Calculated properties

Within r²SCAN, La5Ir3Al2 (#199) is found to have an electrons per atom (filled shells, La 5d) of 2.2, a band centre from the Fermi level (filled shells, La 5d) of -2.32 eV, an electrons per atom (filled shells, La 4f) of 0.2, a band centre from the Fermi level (filled shells, La 4f) of -1.97 eV, an electrons per atom (filled shells, Ir 5d) of 8.0 and a band centre from the Fermi level (filled shells, Ir 5d) of -2.87 eV.
Within r²SCAN, Mn3As (#107) is found to have a nearest neighbours (Mn–Mn) of 2.65 Å and a nearest neighbours (Mn–As) of 2.66 Å.
Within WC, Cr2C (dichromium carbide) (#166) is found to have a calculated band gap of 0.00 eV.
Within r²SCAN, AgMnO3 (Cmmm) is found to have a mean spins with what they induce (Mn) of 2.24 μB.
ZrS2 (zirconium disulfide) (#164) was studied in strained cells' stresses (r2SCAN+rVV10), where its longitudinal modulus, as AMSET was given it equals 72 GPa.
a LaPd5(21-31) slab (#191) was studied in r²SCAN, where its surface energy equals 1.47 J/m2.
Within r²SCAN, half-Heusler yttrium platinum antimonide is found to have a volume of 23.8 Å³/atom. In the lab, YPtSb (F-43m) shows a volume of 23.05 Å³/atom (diffraction).
An iodine substitutional on tellurium (I_{Te}) (site 4 of 7) in Cd2Hg4ZnTe7 (#8) (1 out of 21) was studied in PET-MAD-S 1.6 (machine-learned potential), where its substitution energy equals -0.01 eV.
Within r2SCAN+U+rVV10, ordered Rb1.5Li0.5MnCl4 (#164) is found to have an energy above hull of 61 meV/atom and a density of 2.76 g/cm³.
PbSe(100) on top of MgSiAs2(001), lattice match 2 was studied in r2SCAN+rVV10, where its work of separation equals 0.436 J/m², its shortest distance across equals 2.59 Å and its interface dipole equals -0.895 eV.
Within OFR2, Cu2SiTe3 (#44) (remark: doubtful: it includes the strain energy of another functional's geometry) is found to have an energy of formation of -0.08 eV/atom.
Within r²SCAN, Pd6SnPb (#166) (2/2 superlattice) is found to have an energy of formation of -0.42 eV/atom.
LiMgAs (F-43m) was studied in QSGW with the vertex, where its band gap by QSGW with the vertex equals 2.58 eV and its least direct gap by QSGW with the vertex equals 3.01 eV.
Within r2SCAN+rVV10, CdAs2O6(10-10) on top of SrIn2P2(0001) is found to have a work of separation of 2.05 J/m², a shortest distance across of 2.07 Å and an interface dipole of 2.80 eV.
a K17Fe5O16(010) slab (#8) (outermost layer K, subsurface K and O, from the bulk band edges) was studied in r2SCAN+U, where its surface electron affinity equals -0.59 eV.
Within r²SCAN, LaTiSi3 (#194) is found to have a field gradient Vzz (La) of 3.01 ×10²¹ V/m², a field gradient's asymmetry (La) of 0.00, a quadrupole coupling size (La) of 15.0 MHz, a highest NQR line (La) of 3.21 MHz, a field gradient Vzz (Ti) of -2.47 ×10²¹ V/m² and a field gradient's asymmetry (Ti) of 0.00.
A film with its surfaces parallel to the (100) planes of PdAg4Sn (thickness t ≈ 9 Å (ordered-cell indices)) was studied in TM (remark: doubtful), where its density of states within about 0.2 eV of the Fermi level equals 0.244 states/eV per atom.
Within HSE, CaF2 (Fm-3m) (temperature: 300) is found to have a lattice thermal conductivity along c at 300 K by the Boltzmann equation in HSE06 of 8.17 W/(m K). When it is measured, the thermal conductivity is 9.71 W/(m K) (cubic, single crystal, 309 K).
Within r²SCAN, Sc2MgZrC (#123) is found to have a plasma frequency of 2.12 eV, a rms Fermi velocity of 2.32 ×10⁵ m/s, a resistivity times mean free path of 27.3 ×10⁻¹⁶ Ω m², a lowest plasma frequency of 2.05 eV, a highest plasma frequency of 2.26 eV and a resistivity times mean free path along best axis of 24.6 ×10⁻¹⁶ Ω m².
Within r2SCAN+rVV10 with HSE06 band edges, Pbam PbZrO3(001) on P4/nmm LaSF(001) is found to have a valence offset (film less substrate) of -0.57 eV and a conduction offset (film less substrate) of 0.61 eV.
GaInPAs (I-4m2) was studied in HSE, where its density equals 4.960 g/cm³, its mean distance to the nearest neighbour equals 2.470 Å, its lattice constant a equals 8.192 Å and its lattice constant c equals 11.59 Å.
YSc5Ir6 (#65) was studied in r²SCAN, where its interband ε2 (0.5 eV) equals 86, its interband ε2 (0.75 eV) equals 74, its interband ε2 (1 eV) equals 63, its interband ε2 (1.25 eV) equals 38, its interband ε2 (1.5 eV) equals 23 and its interband ε2 (2 eV) equals 11.
Within r2SCAN+SOC, ScCuSnSe2Te (#63) (remark: doubtful: the gap is so narrow that the bands may be crossed or inverted) is found to have a calculated band gap of 0.02 eV.
Within r2SCAN+rVV10, CoPt(100) on top of Sc2S3(001) (remark: this method failed a lab check: work of separation) is found to have a work of separation of 1.64 J/m².
Within r²SCAN, kesterite CZTSe (#82) is found to have a shear modulus of 27 GPa and a Young's modulus of 71 GPa.
Tm2Ni2Al (Immm) was studied in r²SCAN, where its quadrupole coupling size (Al) equals 7.82 MHz and its highest NQR line (Al) equals 2.21 MHz.
Within r2SCAN with spin–orbit coupling, conduction electrons in Mg2CdTe3 (#9) is found to have a Seebeck coefficient at 900 K (doping 1e+18 per cm³) of -425 μV/K, a Seebeck coefficient at 900 K (doping 1e+19 per cm³) of -235 μV/K and a Seebeck coefficient at 900 K (doping 1e+20 per cm³) of -100 μV/K.
Within r²SCAN, TiNi2P2 (#164) is found to have a colour CIELAB (L*) of 77, a colour CIELAB (a*) of 0.00, a colour CIELAB (b*) of 2 and a colour CIELAB (C*) of 2.
Within optB88-vdW, VNbO5 (P4/nmm) (+1.5% uniaxial strain along [100]) is found to have a volume of 13.4 Å³/atom.
BeO (beryllium oxide) (#223) was studied in GGA-PBEsol, where its lowest optical phonon at the zone centre (negative if imaginary) equals 323.2 cm⁻¹, its mean lattice thermal conductivity at 300 K equals 66.35 W/(m K) and its mean lattice thermal conductivity at 300 K with a single isotope of each element equals 66.50 W/(m K). In experiments on BeO (P63mc), the thermal conductivity is 250 W/(m K) (substrate).
Within r²SCAN, U2Co3Ge (#194) is found to have a nearest neighbours (Co–Ge) of 2.42 Å and a nearest neighbours (U–U) of 2.61 Å.
Ba2VO3F (#59) was studied in r2SCAN+U, where its mean on site force constant (Ba) equals 118 N/m, its mean on site force constant (V) equals 312 N/m, its mean on site force constant (O) equals 148 N/m and its mean on site force constant (F) equals 39 N/m.